With r2SCAN+rVV10, we obtain for triclinic C24H30Cl4N4O2 (P-1) a mean atomic volume of 10 Å³ per atom.

Calculations on orthorhombic La2Co3Sn5 (Ibam) with r²SCAN yield a mean atomic volume of 22 Å³ per atom.

Calculations on orthorhombic LaFeZr2N4 (Cmcm) with r²SCAN yield a mean atomic volume of 13 Å³ per atom.

With BLYP, we obtain for monoclinic TaNO (C2/m) a mean atomic volume of 14 Å³ per atom. Experiment gives TaNO (C2/m) a volume of 13.51 Å³/atom (diffraction).

Calculations on orthorhombic Ta4CoC2 (Cmcm) with r²SCAN yield a mean atomic volume of 13 Å³ per atom.

Calculations on tetragonal YAsS (P4/nmm) with r²SCAN yield a mean atomic volume of 21 Å³ per atom.

Calculations on orthorhombic CuAlS2 (Pna2_1) with HSE06 yield a mean atomic volume of 19 Å³ per atom. In the lab, CuAlS2 (I-42d) shows a volume of 18.38 Å³/atom (diffraction).

With r2SCAN+rVV10, we obtain for La5As4P (Immm) a mean atomic volume of 29 Å³ per atom.

With r2SCAN+U+rVV10, we obtain for RbScVBr6 (P-31c) a mean atomic volume of 34 Å³ per atom.

With MS-PBEl, we obtain for rhombohedral Ga (R-3m) (under 2 GPa) a mean atomic volume of 21 Å³ per atom. When Ga (Cmcm) at ambient pressure is measured, the volume is 18.63 Å³/atom (220 K, diffraction).

With r2SCAN+U, we obtain for monoclinic NiCo(TeO3)2 (C2) a mean atomic volume of 14 Å³ per atom.

Calculations on tetragonal GeSiO4 (I-4) with r²SCAN yield a mean atomic volume of 15 Å³ per atom.

With r²SCAN, we obtain for tetragonal BaAg2P2 (I4/mmm) a mean atomic volume of 21 Å³ per atom.

With r²SCAN, we obtain for orthorhombic Y2Cu5Bi (Imm2) a mean atomic volume of 19 Å³ per atom.

Calculations on monoclinic CuAg2O (C2/m) with LDA+U yield a mean atomic volume of 13 Å³ per atom.

With HSE06, we obtain for rhombohedral Ba2SrIn3Ge3H3 (R3) a mean atomic volume of 23 Å³ per atom.

With r2SCAN+rVV10, we obtain for triclinic ZnAlPO (P1) a mean atomic volume of 15 Å³ per atom.

With r2SCAN+rVV10, we obtain for orthorhombic B4PN3 (Imm2) a mean atomic volume of 11 Å³ per atom.

Calculations on monoclinic NaYSiS4 (P2_1) with r²SCAN yield a mean atomic volume of 23 Å³ per atom.

With r²SCAN, we obtain for monoclinic ScZn5 (C2/m) a mean atomic volume of 16 Å³ per atom.

With LDA, we obtain for Hg5MnSe2Te4 (P3m1) (remark: not the ground state) a mean atomic volume of 31 Å³ per atom.

With SCAN, we obtain for hexagonal ZrNi2In (P6_3/mmc) a mean atomic volume of 16 Å³ per atom.

With r2SCAN+U, we obtain for monoclinic SrCuMgF6 (C2/c) a mean atomic volume of 14 Å³ per atom.

Calculations on trigonal NbMo3CN3 (P3m1) (+1.6% isotropic strain within the (0001) plane) with PBEsol yield a mean atomic volume of 10 Å³ per atom.